Calculated properties

r2SCAN+U predicts that triclinic Na4CoO4 (space group P-1, no. 2) has a second-order elastic constant C44 of 23.3 GPa, a second-order elastic constant C55 of 27.9 GPa, a second-order elastic constant C66 of 32.2 GPa, a second-order elastic constant C14 of -2.3 GPa, a second-order elastic constant C15 of 8.5 GPa and a second-order elastic constant C16 of 1.1 GPa.
r2SCAN with HSE06 band edges gives a lanthanum self-interstitial in orthorhombic LaTaO4 (space group Cmc21, no. 36) (at the defect's most favorable μ limit) (remark: further charges may be stable; The perfect crystal gains by a distortion that a defect or a carrier set off in another calculation, so it is probably unstable at 0 K, and these numbers are for the undistorted form) a defect formation enthalpy with the Fermi energy at midgap of -0.70 eV.
r²SCAN gives monoclinic LiMnOsO6 (space group C2, no. 5) an effective mass of electrons at an angle of 9° to the normal of the (100) plane of 2.6 mₑ, an electron m* at 9° relative to the c axis of 6.4 mₑ and a conduction-band effective mass along b of 8.0 mₑ.
r²SCAN predicts that hexagonal ErAgGe (space group P-62m, no. 189) (remark: 4f levels left out) has a theoretical bandgap of 0.00 eV. In experiments on it, the band gap is 0 eV (metallic, no gap).
r²SCAN gives ScZrGe (space group P-62m) a largest magnetic moment from the spin density integrated over an atomic sphere of 0.44 Bohr magnetons.
SCAN+rVV10 predicts that rhombohedral InGaO3 (space group R3c, no. 161) (+0.75% (0001) biaxial strain) has a theoretical bandgap of 2.22 eV. In the lab, unstrained InGaO3 (β-Ga2O3 type, C2/m) shows a band gap of 3.3 eV (approximate).
r2SCAN+rVV10 gives orthorhombic SrCa2Te3 (space group Immm, no. 71) (calculated at 300 K) a percentage ratio of third-order to harmonic forces under classical thermal sampling of 20, a four-phonon percentage of the total scattering rate of heat-carrying phonons of 10 and a percent of lattice heat conduction due to interband phonon tunneling of 2.
r²SCAN predicts that cubic CaPdAgSn (space group F-43m, no. 216) has a ħω_p of 5.81 eV, a root-mean-square Fermi velocity of 8.31 ×10⁵ m/s and a product of electrical resistivity ρ and carrier mean free path λ of 12.8 ×10⁻¹⁶ Ω m².